{"formula": "VHfCa2O6", "sg": "C2/m", "xc": "r²SCAN+U", "bulk over shear modulus": 1.99, "longitudinal sound speed [km/s]": 7.30, "transverse sound speed [km/s]": 4.01, "mean sound speed [km/s]": 4.47, "Debye temperature [K]": 584, "minimum lattice thermal conductivity [W/(m K)]": 1.6}
{"formula": "CaFe2Ni3", "sg": "P6/mmm", "xc": "r2SCAN", "remark": "metallic, and in good metals electrons carry most of the heat", "bulk over shear modulus": 1.76, "longitudinal sound speed [km/s]": 5.94, "transverse sound speed [km/s]": 3.38, "mean sound speed [km/s]": 3.76, "Debye temperature [K]": 462, "minimum lattice thermal conductivity [W/(m K)]": 1.2}
{"formula": "Ru2MoB4", "sg": "Immm", "xc": "r2SCAN", "remark": "metallic, and in good metals electrons carry most of the heat", "bulk over shear modulus": 2.02, "longitudinal sound speed [km/s]": 7.87, "transverse sound speed [km/s]": 4.30, "mean sound speed [km/s]": 4.79, "Debye temperature [K]": 680, "minimum lattice thermal conductivity [W/(m K)]": 2.1}
{"formula": "Ni4LaBaSi2", "sg": "P-6m2", "xc": "r2SCAN", "remark": "metallic, and in good metals electrons carry most of the heat", "bulk over shear modulus": 2.71, "longitudinal sound speed [km/s]": 4.67, "transverse sound speed [km/s]": 2.32, "mean sound speed [km/s]": 2.61, "Debye temperature [K]": 293, "minimum lattice thermal conductivity [W/(m K)]": 0.74}
{"formula": "Sc3O3N", "sg": "P21/m", "xc": "r2SCAN", "bulk over shear modulus": 1.78, "longitudinal sound speed [km/s]": 8.98, "transverse sound speed [km/s]": 5.09, "mean sound speed [km/s]": 5.66, "Debye temperature [K]": 747, "minimum lattice thermal conductivity [W/(m K)]": 2.1}
{"formula": "ZrSeS", "sg": "P21/m", "xc": "r²SCAN+rVV10", "bulk over shear modulus": 1.45, "longitudinal sound speed [km/s]": 3.80, "transverse sound speed [km/s]": 2.28, "mean sound speed [km/s]": 2.52, "Debye temperature [K]": 259, "minimum lattice thermal conductivity [W/(m K)]": 0.55}
{"formula": "Mo6Ni6C", "sg": "Fd-3m", "xc": "r2SCAN", "remark": "metallic, and in good metals electrons carry most of the heat", "bulk over shear modulus": 2.16, "longitudinal sound speed [km/s]": 6.81, "transverse sound speed [km/s]": 3.64, "mean sound speed [km/s]": 4.07, "Debye temperature [K]": 526, "minimum lattice thermal conductivity [W/(m K)]": 1.5, "experiment": "Debye temperature = 504 K (calorimetric, T^3 term of low-temperature specific heat)"}
{"formula": "palladium ditelluride", "sg": "Pa-3", "xc": "r2SCAN", "remark": "metallic, and in good metals electrons carry most of the heat", "bulk over shear modulus": 3.15, "longitudinal sound speed [km/s]": 3.65, "transverse sound speed [km/s]": 1.72, "mean sound speed [km/s]": 1.94, "Debye temperature [K]": 198, "minimum lattice thermal conductivity [W/(m K)]": 0.47, "experiment": "PdTe2 (CdI2-type 1T, P-3m1): Debye temperature = 207 K (single crystal, calorimetric, specific heat)"}
{"formula": "CuBa2O2F", "sg": "R-3m", "xc": "r2SCAN", "bulk over shear modulus": 3.54, "longitudinal sound speed [km/s]": 3.69, "transverse sound speed [km/s]": 1.67, "mean sound speed [km/s]": 1.88, "Debye temperature [K]": 202, "minimum lattice thermal conductivity [W/(m K)]": 0.51}
{"formula": "Pt2NiGa", "sg": "P4/mmm", "xc": "r2SCAN", "remark": "metallic, and in good metals electrons carry most of the heat", "bulk over shear modulus": 2.42, "longitudinal sound speed [km/s]": 4.70, "transverse sound speed [km/s]": 2.43, "mean sound speed [km/s]": 2.72, "Debye temperature [K]": 338, "minimum lattice thermal conductivity [W/(m K)]": 0.93}
{"formula": "Au2Mg5Ca", "sg": "Immm", "xc": "r2SCAN", "remark": "metallic, and in good metals electrons carry most of the heat", "bulk over shear modulus": 2.40, "longitudinal sound speed [km/s]": 3.90, "transverse sound speed [km/s]": 2.02, "mean sound speed [km/s]": 2.26, "Debye temperature [K]": 238, "minimum lattice thermal conductivity [W/(m K)]": 0.55}
{"formula": "La4SiAsSe2", "sg": "P2/m", "xc": "r²SCAN+rVV10", "remark": "metallic, and in good metals electrons carry most of the heat", "bulk over shear modulus": 1.70, "longitudinal sound speed [km/s]": 4.60, "transverse sound speed [km/s]": 2.64, "mean sound speed [km/s]": 2.93, "Debye temperature [K]": 283, "minimum lattice thermal conductivity [W/(m K)]": 0.58}
{"formula": "IrPt3S8", "sg": "R-3m", "xc": "r²SCAN+rVV10", "remark": "metallic, and in good metals electrons carry most of the heat", "bulk over shear modulus": 2.46, "longitudinal sound speed [km/s]": 3.44, "transverse sound speed [km/s]": 1.77, "mean sound speed [km/s]": 1.98, "Debye temperature [K]": 220, "minimum lattice thermal conductivity [W/(m K)]": 0.54}
{"formula": "C6H18I4N2Pb", "sg": "P21/c", "xc": "r²SCAN+rVV10", "bulk over shear modulus": 2.09, "longitudinal sound speed [km/s]": 2.71, "transverse sound speed [km/s]": 1.47, "mean sound speed [km/s]": 1.64, "Debye temperature [K]": 204, "minimum lattice thermal conductivity [W/(m K)]": 0.55}
{"formula": "In4YLa3", "sg": "P4/mmm", "xc": "r2SCAN", "remark": "metallic, and in good metals electrons carry most of the heat", "bulk over shear modulus": 2.22, "longitudinal sound speed [km/s]": 3.58, "transverse sound speed [km/s]": 1.90, "mean sound speed [km/s]": 2.12, "Debye temperature [K]": 204, "minimum lattice thermal conductivity [W/(m K)]": 0.43}
{"formula": "TiMnS4", "sg": "P2/m", "xc": "r²SCAN+rVV10", "bulk over shear modulus": 1.80, "longitudinal sound speed [km/s]": 4.45, "transverse sound speed [km/s]": 2.51, "mean sound speed [km/s]": 2.80, "Debye temperature [K]": 311, "minimum lattice thermal conductivity [W/(m K)]": 0.74}
{"formula": "stannite-type copper cadmium tin selenide", "xc": "r2SCAN", "bulk over shear modulus": 2.75, "longitudinal sound speed [km/s]": 3.96, "transverse sound speed [km/s]": 1.96, "mean sound speed [km/s]": 2.20, "Debye temperature [K]": 226, "minimum lattice thermal conductivity [W/(m K)]": 0.52}
{"formula": "KH3FPO4", "sg": "P21/c", "xc": "r2SCAN", "bulk over shear modulus": 2.30, "longitudinal sound speed [km/s]": 4.00, "transverse sound speed [km/s]": 2.10, "mean sound speed [km/s]": 2.35, "Debye temperature [K]": 307, "minimum lattice thermal conductivity [W/(m K)]": 0.88}
{"formula": "SnAuLa2", "sg": "Amm2", "xc": "r2SCAN", "remark": "metallic, and in good metals electrons carry most of the heat", "bulk over shear modulus": 2.44, "longitudinal sound speed [km/s]": 3.39, "transverse sound speed [km/s]": 1.75, "mean sound speed [km/s]": 1.95, "Debye temperature [K]": 186, "minimum lattice thermal conductivity [W/(m K)]": 0.39}
{"formula": "barium aluminum niobate", "sg": "Fm-3m", "xc": "r2SCAN", "bulk over shear modulus": 1.67, "longitudinal sound speed [km/s]": 7.00, "transverse sound speed [km/s]": 4.04, "mean sound speed [km/s]": 4.49, "Debye temperature [K]": 573, "minimum lattice thermal conductivity [W/(m K)]": 1.5}
{"formula": "Zn2Rh7Ba3", "sg": "R-3m", "xc": "r2SCAN", "remark": "metallic, and in good metals electrons carry most of the heat", "bulk over shear modulus": 3.08, "longitudinal sound speed [km/s]": 4.17, "transverse sound speed [km/s]": 1.99, "mean sound speed [km/s]": 2.23, "Debye temperature [K]": 249, "minimum lattice thermal conductivity [W/(m K)]": 0.64}
{"formula": "Rh4Ca2GeAs3", "sg": "P-4m2", "xc": "r2SCAN", "remark": "metallic, and in good metals electrons carry most of the heat", "bulk over shear modulus": 2.87, "longitudinal sound speed [km/s]": 5.07, "transverse sound speed [km/s]": 2.47, "mean sound speed [km/s]": 2.78, "Debye temperature [K]": 317, "minimum lattice thermal conductivity [W/(m K)]": 0.82}
{"formula": "Zn2Ir2La", "sg": "P4/mmm", "xc": "r2SCAN", "remark": "metallic, and in good metals electrons carry most of the heat", "bulk over shear modulus": 4.08, "longitudinal sound speed [km/s]": 3.88, "transverse sound speed [km/s]": 1.67, "mean sound speed [km/s]": 1.88, "Debye temperature [K]": 210, "minimum lattice thermal conductivity [W/(m K)]": 0.56}
{"formula": "Cu4PtPd4", "sg": "I4/mmm", "xc": "r2SCAN", "remark": "metallic, and in good metals electrons carry most of the heat", "bulk over shear modulus": 3.32, "longitudinal sound speed [km/s]": 4.64, "transverse sound speed [km/s]": 2.15, "mean sound speed [km/s]": 2.42, "Debye temperature [K]": 302, "minimum lattice thermal conductivity [W/(m K)]": 0.87}